DFT results

We ran SevenNet-l3i5 (machine-learned potential) on CuPt5 [Cmmm] and found that its bulk modulus B_0 is 221 GPa.
When OsNaO3 (Pnma) is measured, the bulk modulus is 152 GPa (orthorhombic perovskite, synchrotron XRD compression to 41 GPa). When OsNaO3 [Pnma] is calculated with rev-vdW-DF2, the bulk modulus B_0 is 159 GPa.
When Ga2HgO4 [Fd-3m] is calculated with r2SCAN+rVV10, the bulk modulus B_0 is 181 GPa.
When MoPd7 [P-6m2] is calculated with r2SCAN, the bulk modulus B_0 is 206 GPa.